Calculated properties

compound, symmetry, case, method, incompressibility [GPa], measured
B2 cobalt monoaluminide, -, -, r2SCAN+rVV10, 181, bulk modulus 162 GPa (CsCl type)
Sc3CuGe3, C2/m, -, r2SCAN, 103, -
Ag20Au15Sn, Pmm2, -, r2SCAN, 121, -
Cs2HgNiCl6, I4/mmm, -, r2SCAN+rVV10, 40, -
Gd3CsNa2S6, #12, -, r2SCAN, 44, -
EuCu4Sn2, I4/mcm, -, PBEsol, 95, -
Cs2Zn2AsP, #164, superlattice period 2 + 2, PBEsol, 36, -
Ta3Te, #11, -, r2SCAN, 39, -
Y3Au2Ga, P4/mmm, -, PET-MAD-S 1.6 (machine-learned potential), 73, -
C14H13PS, P21, -, r2SCAN+rVV10, 10, -
ScPtPdIn, #216, -, PBEsol, 150, -
La2Co2PbGe3Si2, #45, -, MACE-MPA-0 (machine-learned potential), 89, -
Ba2Pd3P3, #71, -, r2SCAN, 88, -
cobalt triantimonide skutterudite, -, -, vdW-DF3-opt2, 89, "bulk modulus 95 GPa (skutterudite (CoAs3 type), powder, high-pressure XRD)"
Fe3CoGa, #8, -, r2SCAN, 165, -
open-framework elemental silicon (Si24), #63, -, r2SCAN, 91, "bulk modulus 91 GPa (powder, synchrotron X-ray diffraction in a diamond anvil cell)"